DFT results

Compound; Space group; Case; Method; Remark; Result; observed
W5Fe; P4/mmm; -; EAM (force field); -; lowest ω_opt(Γ) (< 0 if imaginary) 87.48 cm-1; -
GaN; -; migration of the Ga vacancy, 3- charge state; RPA+ on r²SCAN's orbitals; not checked against measurements; energy barrier of the second-shortest elementary jump (3.18 Å) 2.07 eV; -
ZrTi5Co4; P4/mmm; -; r²SCAN with spin–orbit coupling; -; "Zr orbital moment for magnetization along the c axis -0.004 μ_B; zirconium orbital moment m_orb for S ∥ a -0.001 μ_B"; -
CH4FMgNa3O7P2; P21/m; -; r²SCAN+rVV10; -; "EFG tensor eigenvalue Vzz for Mg -1.26 ×10²¹ V/m²; EFG asymmetry parameter η at the Mg site 0.83; Mg quadrupolar coupling magnitude 6.08 MHz; position of the highest-frequency peak in the magnesium NQR spectrum 1.65 MHz; EFG tensor eigenvalue Vzz for C -0.49 ×10²¹ V/m²; EFG asymmetry parameter η at the C site 0.79"; -
Zr11VO24; P1; -; r²SCAN+U shifted to the HSE06 gap; -; "direct optical absorption onset E_onset at 1 μm⁻¹ 3.44 eV; calculated E_onset − Eg 0.05 eV; direct optical absorption onset E_onset at 10 μm⁻¹ 6.04 eV; absorption coefficient at 589 nm from direct transitions 0.00 per μm; photovoltaic efficiency limit of a 0.5 μm film from direct optical transitions 0.4 %"; -
Sc3Rh4Sn; R-3m; -; DFT-r2SCAN; -; "plasma frequency 3.61 eV; rms electron group velocity at EF 3.15 ×10⁵ m/s; figure of merit ρ0λ 13.9 ×10⁻¹⁶ Ω m²; ωp,min 3.56 eV; largest principal value of ωp 3.70 eV; resistivity–mean free path product along the best axis 13.3 ×10⁻¹⁶ Ω m²"; -
Mo3(PO4)4; P21/c; -; r²SCAN+U; -; me* at 6° from a 17 mₑ; -
ZrCu3NiGa; R3m; -; PET-OMat-S (machine-learned potential); -; volume per atom 13.8 A^3/atom; -
IrCo7; Fm-3m; -; DFT-HSE06; -; ΔHf -0.24 eV/atom; -
Ca2Al2Se5; P-3m1; -; r²SCAN+rVV10; -; "single-crystal elastic constant C11 83.0 GPa; single-crystal elastic constant C12 31.8 GPa; single-crystal elastic constant C13 17.5 GPa; single-crystal elastic constant C33 51.0 GPa; single-crystal elastic constant C44 14.2 GPa; single-crystal elastic constant C14 -0.4 GPa"; -
Sc4CoNi2Pd; R-3m; -; DFT-r2SCAN; -; "G 52.2 GPa; E-modulus 135 GPa; lateral contraction ratio ν 0.30; density ρ 5.91 g/cm3; bulk modulus 111 GPa; Ranganathan–Ostoja-Starzewski anisotropy index 0.00"; -
BaAc2Tl3; P4/mmm; -; DFT-r2SCAN; -; ΔHf -0.49 eV/atom; -
AgH2As3O9; P-1; -; DFT-HSE06; -; "calculated direct band gap 2.82 eV; calculated energy gap including spin-orbit interaction 2.70 eV"; -
Cs2PdAuO4; Amm2; -; DFT-r2SCAN; -; "modulus of the Pd atomic spin moment with SO coupling 0.32 μ_B; net spin magnetic moment including spin–orbit interaction 0.99 μB per formula unit"; -
skutterudite CoSb3; -; geometry: r2SCAN; LAK; -; calculated direct band gap 0.64 eV; band gap = 0.23 eV (skutterudite)
Li2TlCa4InO8; I4mm; gap: HSE06, wavelength: 589, thickness: 500; r²SCAN+rVV10 with independent particles and HSE06's gap, at long wavelengths; -; "static refractive index in the independent-particle approximation 2.11; zero-frequency birefringence at the independent-particle level 0.072"; -
ScSbS3; I4/mmm; -; r²SCAN+rVV10; -; ΔHf -0.97 eV/atom; -
Y8Si3PTe3; R-3m; -; r²SCAN+rVV10; -; "plasma frequency 2.20 eV; rms electron group velocity at EF 4.02 ×10⁵ m/s; figure of merit ρ0λ 44.5 ×10⁻¹⁶ Ω m²; ωp,min 1.87 eV; largest principal value of ωp 2.35 eV; resistivity–mean free path product along the best axis 39.2 ×10⁻¹⁶ Ω m²"; -
Hf2Ta2C3; R-3m; (10-17) surface plane; DFT-r2SCAN; -; surface energy 2.13 J m-2; -
YSc2Cu2Ga2; R-3m; -; DFT-r2SCAN; -; DOS at EF 0.30 per eV per atom; -
monoclinic Ga2O3; -; Be-C pair (Be(Ga)–C(O)); DFT-HSE06; "Be_Ga–C_O(+5) has rearranged away from the named sites; Be_Ga–C_O(+5) may not be converged"; binding energy of the complex for Be(Ga)^{+} + C(O)^{4+} -> (Be(Ga)-C(O))^{5+} (energy released on pairing) 4.95 eV; -
HgZnTe2; I-42d; -; HSE06 with spin–orbit coupling; -; "equilibrium electron-hole pair density of the undoped crystal at 600 K 3.4e+15 cm^-3; equilibrium electron-hole pair density of the undoped crystal at 900 K 8.9e+16 cm^-3"; -
HfZrO4; Pc; Sc-Ta pair (Sc(Hf)–Ta(Hf)), ordered alloy structure; DFT-HSE06; some electrons of Sc_Hf–Ta_Hf(-5) may be the host's own; total magnetization for charge state q = -5 1 μ_B; -
TaNi2S3; P21/m; -; r²SCAN+rVV10; -; single-crystal elastic constant C46 27.6 GPa; -
Pd(111) (Fm-3m)/SrPd5(0001) (P6/mmm) junction; -; -; r²SCAN+rVV10; -; "ideal work of separation 3.42 J m-2; closest atomic contact across the interface 2.71 Å; work function difference (Pd minus SrPd5) 0.288 eV"; -
CuCdAlTe3; Cm; -; HSE06 with spin–orbit coupling; -; equilibrium electron-hole pair density of the undoped crystal at 900 K 5.3e+15 cm^-3; -
Nb5Sb4; I4/m; (1 1 0) surface plane; DFT-r2SCAN; -; vacuum work function 4.18 eV; -
CaAu6Zn4; P-6m2; -; DFT-r2SCAN; -; "real part of the dielectric constant at a wavelength of 633 nm -21; optical dielectric constant (imaginary part, 633 nm) 13"; -
AlSb; P63/mmc; biaxial ε∥ = +1%, (0001) plane; MACE-MPA-0 (machine-learned potential); without LO-TO splitting; top zone-centre optical mode 223 cm-1; unstrained AlSb (F-43m): highest zone-centre phonon = 319 cm⁻¹ (infrared reststrahlen reflectivity)
Ca2SnS4; Pnma; -; r²SCAN with spin–orbit coupling; -; band gap Eg including spin-orbit coupling (r2SCAN) 2.79 eV; Ca2SnS4 (orthorhombic): band gap = 2.32 eV
Co2IrPd; P4/mmm; -; DFT-r2SCAN; -; "L* value 86; CIE 1976 a* coordinate -2; CIELAB yellow-blue coordinate b* 3; C* value in CIELAB color space 4"; -
SrZnPF; P4/nmm; mobile electrons; HSE06 with spin–orbit coupling; -; "maximum PF/τ at 300 K 4.0 ×10¹⁰ W/(m K² s); maximum PF/τ at 600 K 10 ×10¹⁰ W/(m K² s); maximum PF/τ at 900 K 20 ×10¹⁰ W/(m K² s)"; -